Simulation summary

| crystal | symmetry | case | functional | remark | result | experiment |
|---|---|---|---|---|---|---|
| RhPt4In | C2/m | - | DFT-r2SCAN | - | plasma frequency 4.38 eV; rms Fermi velocity 3.29 ×10⁵ m/s; resistivity times mean free path 9.45 ×10⁻¹⁶ Ω m²; lowest plasma frequency 3.62 eV; highest plasma frequency 4.87 eV; resistivity times mean free path along best axis 8.04 ×10⁻¹⁶ Ω m² | - |
| Si₀.₈₉Mg₀.₁₁O₁.₈₉ glass | - | - | r²SCAN+rVV10 | a learned potential made the glass; this method failed its lab check; its conductivities tend to be low | Allen-Feldman thermal conductivity at 300 K 0.970 W/(m K); thermal diffusivity at 300 K 0.560 mm²/s | - |
| SrGaH₄I | C2/m | - | DFT-r2SCAN | - | energy above hull 40 meV/atom; cohesive energy 2.74 eV/atom; density 3.65 g/cm³; formation energy with spin-orbit coupling -0.560 eV/atom | - |
| InSe (0001) [P6₃/mmc] on a RbHoS₂ (0001) [R3̄m] substrate | - | - | r²SCAN+rVV10 | - | work of separation 0.242 J/m²; shortest distance across 3.71 Å; interface dipole 2.29 eV | - |
| YS2 | C2/m | - | DFT-HSE06 | - | theoretical least direct gap 3.13 eV; theoretical band gap with spin-orbit coupling 2.85 eV | - |
| ordered Cd₀.₈₇₅Zn₀.₁₂₅Te | F4̄3m | antisite zinc on the cadmium sublattice, 4a site at x = 0, y = 0, z = 0, growth conditions giving the lowest defect formation energy | r²SCAN+rVV10 with HSE06 band edges | - | formation energy with Fermi level in mid gap -0.02 eV | - |
| SrLa₂Se₄ | I4̄2d | - | r²SCAN+rVV10 | - | electron density of states mass 0.75 m_e; effective density of conduction states at 300 K 1.6e+19 per cm³; distance to the next conduction band 0.01 eV; hole mass 0.90 m_e; hole density of states mass 3.4 m_e; effective density of valence states at 300 K 1.6e+20 per cm³ | - |
| BiClTe on SnSe2 | - | - | r²SCAN+rVV10 with HSE06 band edges | this method failed a lab check: barrier for holes | hole barrier from the lower sheet into the upper -0.466 eV | - |
| PdCo8 | I4/mmm | - | DFT-r2SCAN | - | lattice constant a 7.587 Å; lattice constant c 3.549 Å; density 9.396 g/cm³; mean distance to the nearest neighbour 2.454 Å; shortest distance from Pd to its first shell of neighbours 2.566 Å; longest distance from Pd to its first shell of neighbours 2.567 Å | - |
| AgAuTeS3 | P21/m | - | DFT-r2SCAN | - | mean phonon frequency (Ag) 72 cm-1; mean phonon frequency (Au) 110 cm-1; mean phonon frequency (Te) 115 cm-1; mean phonon frequency (S) 249 cm-1 | - |
| (101̄7) ordered Mg₀.₅Cd₀.₅O surface | R3̄m | half a plane of Cd termination above O, from the bulk band edges | DFT-r2SCAN | - | surface electron affinity 2.86 eV | - |
| LaS2 | Pma2 | - | DFT-PBEsol | - | volume 22.0 Å³ per atom | LaS2 (Pnma): volume = 22.93 Å³/atom (diffraction) |
| MoZnInF₆ | P312 | - | RS-DDH | - | theoretical widest gap near the Fermi level 5.293 eV; theoretical gap between filled and empty levels 5.293 eV; largest spin moment on one atom 2.014 μB | - |
| BaCdCu | P6̄m2 | - | DFT-r2SCAN | - | resistivity from phonons at 300 K (in the basal plane) 22.06 μΩ cm; resistivity from phonons at 300 K (along c) 35.35 μΩ cm; electron-phonon coupling constant λ 0.466; electrons' mean free path at 300 K 6.875 nm | - |
| CoP2O6 | C2/c | - | r²SCAN+U | - | nearest neighbours (P–O) 1.48 Å; nearest neighbours (Co–O) 2.04 Å | - |
| ZrTi₂Pd₃ | P4/mmm | - | DFT-r2SCAN | - | net magnetic moment 0.00 μB per atom | - |